rock-salt TiC: theory against experiment

Density. Calculations give 4.94 g/cm³ with revTPSS, 5.127 g/cm³ with DFT (LDA), 4.94 g/cm³ with OFR2, 4.93 g/cm³ with r2SCAN+rVV10, 4.888 g/cm³ with DFT-PBE, 5.026 g/cm³ with DFT-PBEsol and 4.91 g/cm³ with DFT (r2SCAN). Measurements give 4.93 g/cm³ (face-centred cubic, 298 K), 4.94 g/cm³ (fcc), 4.92 g/cm³ (face centered cubic) and 4.91 g/cm³ (293 K).

Debye temperature. Calculations give 815.7 K with GFN1-xTB (tight binding), 906.9 K with revPBE, 943.3 K with DFT-PBEsol, 954.6 K with DFT (r2SCAN), 951.1 K with LAK, 960.1 K with DFT (LDA), 862.4 K with PET-OMAD-S (machine-learned potential), 873.9 K with SevenNet-0 (machine-learned potential), 921.8 K with DFT-PBE, 916.9 K with PET-MAD-S 1.6 (machine-learned potential), 980.2 K with MACE-MPA-0 (machine-learned potential), 871.1 K with MEAM (force field), 943.5 K with AM05 and 909.9 K with rVV10. Measurements give 940 K (from elastic constants, per gram-atom basis, average or preferred value).

Poisson's ratio. Calculations give 0.205 with revTPSS, 0.212 with optB88-vdW, 0.206 with r2SCAN+rVV10, 0.202 with hybrid DFT (HSE06), 0.217 with DFT (LDA), 0.198 with PBE0, 0.334 with CHGNet 0.3.0 (machine-learned potential), 0.212 with DFT-PBE, 0.204 with revPBE+D3, 0.211 with WC, 0.202 with MACE-MPA-0 (machine-learned potential), 0.204 with DFT (r2SCAN), 0.214 with DFT-PBEsol and 0.201 with LAK. In the lab it is 0.186, 0.19 (face centered cubic) and 0.199 (cubic, 293 K, polycrystal average from single-crystal data).

Lattice thermal conductivity at 300 K. Calculations give 72 W/(m K) with DFT (r2SCAN). Experiment gives 21 W/(m K) (thermal conductivity, ceramic, 298 K), 25 W/(m K) (thermal conductivity, ceramic, 298 K) and 17.2 W/(m K) (thermal conductivity, cubic, ceramic, hot pressed, 3% porosity).

Young's modulus. Calculations give 466 GPa with DFT (r2SCAN), 472 GPa with r2SCAN+rVV10, 482.8 GPa with DFT (LDA), 461 GPa with DFT-PBEsol, 538 GPa with HSE06+D3, 496 GPa with hybrid DFT (HSE06), 481 GPa with revPBE+D3, 435.6 GPa with DFT-PBE, 519 GPa with r2SCAN0, 458 GPa with OFR2, 475 GPa with MS2, 401.6 GPa with SevenNet-0 (machine-learned potential), 490.5 GPa with MACE-MPA-0 (machine-learned potential) and 505 GPa with PBE0. Experiment gives 430 GPa (rocksalt), 473 GPa (nanoindentation) and 462 GPa (5% porosity).

Heat capacity at 300 K. Calculations give 34.4 J/(K mol TiC) with PBEsol, quasi-harmonic to first order, at constant pressure, with the electrons' part, if any, 34.42 J/(K mol TiC) with DFT (r2SCAN), 34.18 J/(K mol TiC) with DFT-PBEsol, 34.98 J/(K mol TiC) with DFT-PBE, 33.8 J/(K mol TiC) with a learned potential, quasi-harmonic to first order, at constant pressure, without any electrons' part, on a structure that the potential relaxed and DFT didn't, 34.6 J/(K mol TiC) with r2SCAN, quasi-harmonic to first order, at constant pressure, with the electrons' part, if any and 35 J/(K mol TiC) with PET-OMAD-S (machine-learned potential). In the lab it is 8.08 cal/(mol K) (heat capacity, 298.15 K, low-temperature calorimetry) and 33.51 J/(mol K) (heat capacity, 298 K).